hexagonal Mn5Si3: theory against experiment

### Lattice constant a
| source | value | notes |
|---|---|---|
| measured | 6.912 Å | - |
| PBE0 | 7.096 Å | calculated |
| DFT-PBEsol | 6.681 Å | calculated |
| B3LYP | 7.115 Å | calculated |
| DFT (LDA) | 6.605 Å | calculated |
| r2SCAN+D3 | 6.926 Å | calculated |
| vdW-DF-cx | 6.717 Å | calculated |
| r2SCAN+rVV10 | 6.942 Å | calculated |
| DFT-r2SCAN | 6.959 Å | calculated |
| DFT-PBE | 6.889 Å | calculated |
| vdW-DF2 | 7.008 Å | calculated |
| DFT-HSE06 | 7.153 Å | calculated |
| PBE+D3 | 6.705 Å | calculated |
| revPBE | 6.947 Å | calculated |
| HSEsol | 7.009 Å | calculated |

### Lattice thermal conductivity at 300 K
| source | value | notes |
|---|---|---|
| measured | 6.69 W/(m K) | thermal conductivity, 293 K |
| measured | 6.699 W/(m K) | thermal conductivity, 293 K |
| DFT-r2SCAN | 8.5 W/(m K) | calculated |

### Volume
| source | value | notes |
|---|---|---|
| measured | 12.44 Å³/atom | diffraction |
| measured | 12.38 Å³/atom | diffraction |
| DFT-HSE06 | 13.72 Å³/atom | calculated |
| rev-vdW-DF2 | 11.33 Å³/atom | calculated |
| r2SCAN0 | 15.05 Å³/atom | calculated |
| DFT-PBE | 12.29 Å³/atom | calculated |
| DFT-PBEsol | 11.03 Å³/atom | calculated |
| DFT (LDA) | 10.6 Å³/atom | calculated |
| r2SCAN+D4 | 12.51 Å³/atom | calculated |
| RPBE | 12.72 Å³/atom | calculated |
| DFT-r2SCAN | 12.65 Å³/atom | calculated |
| revPBE+D3 | 11.01 Å³/atom | calculated |
| PBE0 | 13.37 Å³/atom | calculated |
| r2SCAN+D3 | 12.45 Å³/atom | calculated |
| revPBE | 12.61 Å³/atom | calculated |
| PBE+D3 | 11.17 Å³/atom | calculated |

### Lattice constant c
| source | value | notes |
|---|---|---|
| measured | 4.814 Å | Mn5Si3 type |
| measured | 4.81 Å | hexagonal D8_8, 300 K |
| BLYP | 4.892 Å | calculated |
| DFT-PBE | 4.782 Å | calculated |
| DFT-r2SCAN | 4.822 Å | calculated |
| rVV10 | 4.656 Å | calculated |
| optB88-vdW | 4.644 Å | calculated |
| vdW-DF3-opt2 | 4.601 Å | calculated |
| DFT-PBEsol | 4.567 Å | calculated |
| DFT (LDA) | 4.49 Å | calculated |
| HSE06+D3 | 4.837 Å | calculated |
| MS2 | 4.692 Å | calculated |
| r2SCANh | 4.875 Å | calculated |
| r2SCAN+rVV10 | 4.806 Å | calculated |
| PBE0 | 4.905 Å | calculated |
| DFT-HSE06 | 4.954 Å | calculated |

### Curie-Weiss temperature
| source | value | notes |
|---|---|---|
| measured | -9.1 K | hexagonal |
| DFT-r2SCAN | 1120 K | calculated |

### Density
| source | value | notes |
|---|---|---|
| measured | 6.02 g/cm³ | X-ray |
| measured | 6.01 g/cm³ | hexagonal |
| DFT-r2SCAN | 5.89 g/cm³ | calculated |
| r2SCAN+rVV10 | 5.94 g/cm³ | calculated |
| DFT-PBE | 6.029 g/cm³ | calculated |

### Band gap
| source | value | notes |
|---|---|---|
| measured | 0 eV | metallic, no gap |
| MS2 | 0.00 eV | calculated |
| DFT-PBE | 0.00 eV | calculated |
| r2SCAN+rVV10 | 0.00 eV | calculated |
| DFT-PBEsol | 0.00 eV | calculated |
| DFT-r2SCAN | 0.00 eV | calculated |
| AM05 | 0.00 eV | calculated |
| vdW-DF-C09 | 0.00 eV | calculated |
| WC | 0.00 eV | calculated |

### Formation energy
| source | value | notes |
|---|---|---|
| measured | -48 kcal/mol, or -0.26 eV/atom | formation enthalpy, D88, 298 K |
| measured | -200.83 kJ/mol, or -0.26019 eV/atom | formation enthalpy, 298 K |
| measured | -230.1 kJ/mol, or -0.29813 eV/atom | formation enthalpy |
| measured | -200.9 kJ/mol, or -0.2603 eV/atom | formation enthalpy, 298 K |
| PET-OMat-S (machine-learned potential) | -0.396 eV/atom | calculated |
| BLYP | -0.13 eV/atom | calculated |
| DFT-PBEsol | -0.369 eV/atom | calculated |
| PBE+D3 | -0.445 eV/atom | calculated |
| B3LYP | -0.062 eV/atom | calculated |
| DFT-r2SCAN | -0.378 eV/atom | calculated |
| HSEsol | -0.214 eV/atom | calculated |
| PBE0 | -0.126 eV/atom | calculated |
| r2SCAN0 | -0.053 eV/atom | calculated |
| vdW-DF2 | -0.102 eV/atom | calculated |
| MACE-MPA-0 (a learned potential that was trained on PBE), at its own relaxed structure and not DFT's | -0.369 eV/atom | calculated |
| DFT-PBE | -0.331 eV/atom | calculated |
| DFT (LDA) | -0.361 eV/atom | calculated |
| DFT-HSE06 | -0.119 eV/atom | calculated |